{"compound": "Cr₃PtP₄", "space_group": "Pm, No. 6", "method": "r2SCAN meta-GGA", "atomic volume [Å3/atom]": 14}
{"compound": "monoclinic Ni₃Sn₄(100)/tetragonal AgAlS₂(110) junction", "method": "r2SCAN+rVV10", "shortest interfacial contact distance [Å]": 2.12, "dipole potential step across the interface [eV]": -0.849}
{"compound": "LaRhGeF", "space_group": "P4/nmm, No. 129", "method": "r2SCAN meta-GGA", "La 5d contribution to N(E_F) in states per eV per La atom": 0.88, "La 4f contribution to N(E_F) in states per eV per La atom": 0.22, "Rh 4d contribution to N(E_F) in states per eV per Rh atom": 0.45, "Ge 4s contribution to N(E_F) in states per eV per Ge atom": 0.007, "Ge 4p contribution to N(E_F) in states per eV per Ge atom": 0.37, "F 2p contribution to N(E_F) in states per eV per F atom": 0.046}
{"compound": "Hf5Mn4Zn", "space_group": "P4/mmm", "method": "r2SCAN meta-GGA", "E_f [eV per atom]": -0.1}
{"compound": "LiScAlBiO₆", "space_group": "R3, No. 146", "method": "DFT (PBEsol)", "bulk modulus K [GPa]": 135}
{"compound": "L12 Fe₃Ge", "system": "-2% uniaxial strain along [111]", "method": "HSE06 hybrid DFT", "DOS near E_F (about ±0.2 eV) [states/eV per atom]": 0.323, "spin polarization around the Fermi energy [%]": -24.97, "largest on-site spin moment [Bohr magnetons]": 3.021, "strain energy [meV atom⁻¹]": 3.826, "uniaxial stress (+ tensile, − compressive) [GPa]": -4.817, "experiment": "unstrained Fe3Ge (Pm-3m): ordered moment 2.2 μB (for Fe, by magnetisation measurements)"}
{"compound": "M'-type YTaO₄", "method": "HSE06 hybrid DFT", "phonon thermal conductivity in the direction of highest conductivity at 300 K from HSE06 Boltzmann transport calculations [W/(m K)]": 7.03}
{"compound": "Au₂AgGa", "space_group": "P4/mmm, No. 123", "method": "r2SCAN meta-GGA", "unscreened Drude ħω_p [eV]": 7.81, "minimum unscreened ħω_p over polarizations [eV]": 7.37, "negative of the ratio of the real to the imaginary part of the permittivity at 633 nm": 0.90, "fraction of incident sunlight absorbed by an opaque specimen [%]": 24, "VLT (10 nm film) [%]": 26, "spectral width of the indefinite-permittivity range [eV]": 0.00}
{"compound": "NdScSi", "space_group": "I4/mmm", "method": "r2SCAN meta-GGA", "average Bader charge of Nd [e]": 1.26, "average Bader charge of Sc [e]": 1.09, "average Bader charge of Si [e]": -2.26}
{"compound": "Sr₃Cu₂Fe₂O₅Se₂", "space_group": "I4/mmm, No. 139", "method": "r2SCAN meta-GGA", "energy offset ΔE to the next same-spin valence band [eV]": 0.00}
{"compound": "GeO₂", "space_group": "P6₃/mmc, No. 194", "method": "r2SCAN meta-GGA", "remark": "doubtful", "m_h* (harmonic average over directions) [m_e]": 2.107}
{"compound": "BaIrZn₂Sn", "space_group": "P4/mmm, No. 123", "method": "r2SCAN meta-GGA", "N(E_F) [per eV per atom]": 0.58}
{"compound": "SrGd₂ThAs₄", "space_group": "P2/c, No. 13", "system": "(10-1) face", "method": "r2SCAN+rVV10", "surface ionization potential [eV]": 4.0}
{"compound": "KAgP₂O₆", "space_group": "P2₁/c, No. 14", "system": "at 300 K", "method": "r2SCAN meta-GGA", "cubic anharmonic force as a percentage of the harmonic force at classical thermal displacements": 14}
{"compound": "Ca3(BH4)3(BO3)", "space_group": "Cmc21", "system": "Ca migration by the vacancy mechanism, charge: 2, path: the easiest", "method": "HSE06 on a learned potential's paths", "migration energy [eV]": 1.36}
{"compound": "Cs2PbSn2S4", "space_group": "C2/m", "method": "r2SCAN+rVV10", "m_e* at 6° from the (100) plane normal [m_e]": 0.31, "conduction-band effective mass along b [m_e]": 0.84, "electron effective mass m_e* at 6° from c [m_e]": 1.3}
{"compound": "K₃CaCd₂F₉", "space_group": "P-3m1, No. 164", "method": "r2SCAN meta-GGA", "calcium electric field gradient (V_zz) [×10²¹ V/m²]": -0.65, "EFG asymmetry parameter η at the Ca site": 0.00, "unsigned quadrupole coupling constant (QCC) of Ca [MHz]": 0.646, "max. NQR freq. (Ca) [MHz]": 0.138, "cadmium electric field gradient (V_zz) [×10²¹ V/m²]": 0.58, "EFG asymmetry parameter η at the Cd site": 0.00}
{"compound": "VW₂MnB₄", "space_group": "Pmm2, No. 25", "method": "r2SCAN meta-GGA", "ρλ along the worst axis [×10⁻¹⁶ Ω m²]": 16.3, "transport spin polarization P_t [%]": -12}
{"compound": "Li₈CoO₆", "space_group": "P6₃cm, No. 185", "method": "HSE06 hybrid DFT", "ε_∞": 3.26, "refractive index": 1.81, "birefringence magnitude": 0.000, "reflectivity below the band gap": 0.083, "clamped-ion polarisability [Å³ per formula unit]": 14.3}
{"compound": "BaCeAgS₃", "space_group": "Cmcm, No. 63", "method": "r2SCAN+rVV10 shifted to the HSE06 gap", "index of refraction along a at a wavelength of 589 nm": 2.33, "refractive index n along [010] at λ = 589 nm": 2.26, "refractive index for 589 nm light polarised parallel to the c-axis": 2.30}
{"compound": "ZrAuGaSn", "space_group": "Pmmm, No. 47", "method": "r2SCAN meta-GGA", "ρλ along the worst axis [×10⁻¹⁶ Ω m²]": 17.5}
{"compound": "Ir₂Cu₂Al₃", "space_group": "I4mm, No. 107", "method": "r2SCAN+rVV10", "remark": "doubtful: it includes the strain energy of another functional's geometry", "E_f [eV per atom]": -0.6}
{"compound": "NdSF", "space_group": "P4/nmm, No. 129", "method": "r2SCAN + SOC", "intrinsic conductivity per unit relaxation time (σ/τ) at T = 900 K [×10¹⁸ per Ω m s]": 0.00035}
{"compound": "ordered Si₀.₅Ge₀.₅O₂", "space_group": "I-4, No. 82", "system": "+1.8% shear strain between [100] and [001]", "method": "HSE06 hybrid DFT", "calculated lowest direct bandgap [eV]": 6.845, "strain energy [meV atom⁻¹]": 0.213, "shear stress τ [GPa]": 0.439}